DFT results

With DFT-r2SCAN, we obtain for RbSc$_{2}$F$_{7}$ (space group Cmmm) a K$_{0}$ of 84 GPa.
Calculations on Ag$_{3}$Cu$_{3}$Ga$_{2}$ (space group Pmmm) (keeping the Pd$_{3}$Cu$_{3}$Ga$_{2}$ lattice) with DFT-r2SCAN yield a K$_{0}$ of 183 GPa.
Calculations on thorium orthosilicate (space group I4$_{1}$/amd) with DFT-r2SCAN yield a K$_{0}$ of 177 GPa.
Calculations on Chevrel-phase NaMo$_{6}$Se$_{8}$ with DFT-PBEsol yield a K$_{0}$ of 54 GPa.
Calculations on MgAg$_{2}$Au$_{8}$ (space group C2/m) with DFT-r2SCAN yield a K$_{0}$ of 134 GPa.
With DFT-r2SCAN, we obtain for Al2W3N6 (space group Cm) a K$_{0}$ of 269 GPa.
Calculations on gamma-cuprous chloride (geometry optimized with r2SCAN) with RPA yield a K$_{0}$ of 55 GPa. As measured, CuCl (F-43m) has a bulk modulus of 38.1 GPa (powder, high-pressure neutron diffraction).
Calculations on HfTiP2 (space group P63mc) with DFT-r2SCAN yield a K$_{0}$ of 146 GPa.
Calculations on SmPS$_{4}$ (space group I4$_{1}$/acd) with DFT-r2SCAN yield a K$_{0}$ of 42 GPa.
Calculations on La$_{2}$MgAg$_{4}$Ga$_{3}$ (space group P$\bar{4}$m2) with DFT-r2SCAN yield a K$_{0}$ of 74 GPa.
With DFT-r2SCAN, we obtain for Ca$_{2}$Ni$_{4}$GeSi (space group P$\bar{3}$m1) a K$_{0}$ of 86 GPa.
With r2SCAN+rVV10, we obtain for ZnGaPS (space group R3m) a K$_{0}$ of 85 GPa.
Calculations on Hf$_{2}$AuGa$_{2}$ (space group P4/mbm) with DFT-r2SCAN yield a K$_{0}$ of 144 GPa.
Calculations on MgZn$_{4}$O$_{5}$ (space group P3m1) with r2SCAN+rVV10 yield a K$_{0}$ of 148 GPa.
Calculations on Mg8Pd40Sb7P (space group I4/mmm) with DFT-r2SCAN yield a K$_{0}$ of 142 GPa.
With MACE-MPA-0 (machine-learned potential), we obtain for ScCoBC (space group Pm) (Pm ordering, 100% unlike pairs) a K$_{0}$ of 155 GPa.
With DFT-r2SCAN, we obtain for MgPd4Ag3 (space group I4/mmm) a K$_{0}$ of 131 GPa.
Calculations on θ-CuAl2 (space group I4/mcm) with vdW-DF2 yield a K$_{0}$ of 75 GPa. Experimentally, CuAl2 (I4/mcm) has a bulk modulus of 117 GPa (powder, equation of state fit).
Calculations on Sn$_{2}$TeSe$_{5}$S (space group Cm) with HSE06+D3(BJ) yield a K$_{0}$ of 38 GPa.
Calculations on body-centered tetragonal niobium(IV) oxide (space group I4$_{1}$/a) with DFT-r2SCAN yield a K$_{0}$ of 238 GPa. In the lab, it shows a bulk modulus of 236 GPa (distorted rutile (alpha), single crystal, ultrasonic measurements).
Calculations on NiAl$_{2}$Cu$_{3}$ (space group Pmmm) with DFT-PBEsol yield a K$_{0}$ of 159 GPa.
With r2SCAN+rVV10, we obtain for SrTiSi2O7 (space group Cmcm) a K$_{0}$ of 110 GPa.
Calculations on WPtNi$_{2}$ (space group I$\bar{4}$m2) with DFT-PBEsol yield a K$_{0}$ of 292 GPa.
Calculations on TaTiSi$_{4}$ (space group F222) (m/n superlattice, m = 1, n = 1) with DFT-PBEsol yield a K$_{0}$ of 174 GPa.